Calculated properties

[DFT-r2SCAN] Ta₃Mo₄Cr (P4/mmm, no. 123): cell volume per atom = 15.9 A^3/atom
[DFT-HSE06] C15 ScAl₂ (Fd3̄m, no. 227): cell volume per atom = 18.1 A^3/atom
[r²SCAN+U+rVV10] AlVCl6 (C2/c): cell volume per atom = 22.6 A^3/atom
[r²SCAN+rVV10] CaYPt₂ (P4/mmm, no. 123): cell volume per atom = 20.8 A^3/atom
[DFT-r2SCAN] RbK2CmV2O8 (P-3m1): cell volume per atom = 17.2 A^3/atom
[DFT-PBEsol] Mn₂CuGe (P4/mmm, no. 123): cell volume per atom = 12.1 A^3/atom
[DFT-r2SCAN] La₆Ag₅Zn (Immm, no. 71): cell volume per atom = 27.6 A^3/atom
[r²SCAN+rVV10] WMoIrCu (Pmmm, no. 47): cell volume per atom = 14.2 A^3/atom
[r²SCAN+rVV10] Na4AlNH4 (Cmc21): cell volume per atom = 12.9 A^3/atom
[HISS+SOC] PbGeO₄ (P2₁/c, no. 14): cell volume per atom = 10.1 A^3/atom
[DFT-r2SCAN] CsCl-type ScPt: cell volume per atom = 17.8 A^3/atom; vs experiment: volume = 17.48 Å³/atom (diffraction)
[DFT-r2SCAN] ordered Ga₀.₆Al₀.₄ (P1̄, no. 2): cell volume per atom = 17.0 A^3/atom
[SCAN] antifluorite sodium sulfide (Fm3̄m, no. 225): cell volume per atom = 22.5 A^3/atom; vs experiment: volume = 23.39 Å³/atom (diffraction)
[DFT-r2SCAN] InZr3N4 (Pm-3m): cell volume per atom = 12.4 A^3/atom
[r²SCAN+SOC] molybdenum triselenide (MoSe₃) (Imma, no. 74): cell volume per atom = 23.0 A^3/atom
[DFT-r2SCAN] CeFeGe3 (I4mm), +1% uniaxial strain along [001]: cell volume per atom = 18.0 A^3/atom
[DFT-PBEsol] Ni2Au (P-3m1): cell volume per atom = 13.0 A^3/atom
[DFT-PBEsol] ZrTa₂C₂ (Immm, no. 71): cell volume per atom = 13.7 A^3/atom
[r²SCAN+rVV10] ordered Ba₁.₅Sr₀.₅SnO₃ (P3̄m1, no. 164): cell volume per atom = 19.7 A^3/atom
[PBE+D3] orthorhombic osmium diboride (Pmmn, no. 59): cell volume per atom = 9.0 A^3/atom; vs experiment: volume = 9.18 Å³/atom (diffraction)
[optB88-vdW] tin telluride (SnTe) (R3̄m, no. 166), (0001) plane strained biaxially by -0.75%: cell volume per atom = 36.1 A^3/atom; vs experiment: unstrained SnTe (Fm-3m): volume = 31.45 Å³/atom (diffraction)
[HSEsol] TlBa₆Bi₅Cl₃₀ (P1̄, no. 2): cell volume per atom = 32.0 A^3/atom
[r²SCAN+rVV10] FrLuMnSe₃ (Cmcm, no. 63): cell volume per atom = 29.9 A^3/atom
[r²SCAN+rVV10] C₁₇H₁₃ClCuN₄O₄ (P1̄, no. 2): cell volume per atom = 10.0 A^3/atom
[DFT-r2SCAN] ZrSnSi₆C₄Ge₄ (Amm2, no. 38): cell volume per atom = 16.2 A^3/atom
[r²SCAN+rVV10] Ho₃Rh₂In₄ (P6̄, no. 174): cell volume per atom = 21.7 A^3/atom
[DFT-r2SCAN] Mg₃Pd₂Sn (Cmmm, no. 65): cell volume per atom = 17.7 A^3/atom
[PET-OMat-S (machine-learned potential)] NiAgAu₂In₂ (P3m1, no. 156): cell volume per atom = 18.3 A^3/atom
[PET-OMat-S (machine-learned potential)] CsC (Immm, no. 71): cell volume per atom = 36.4 A^3/atom
[r²SCAN+rVV10] Mg3NiSb (R3m): cell volume per atom = 21.3 A^3/atom
[DFT-PBEsol] V₂CuGa (Ama2, no. 40): cell volume per atom = 13.0 A^3/atom
[rVV10] CoNi₃Se₂S₂ (P4̄2m, no. 111), (2+2) SL: cell volume per atom = 17.9 A^3/atom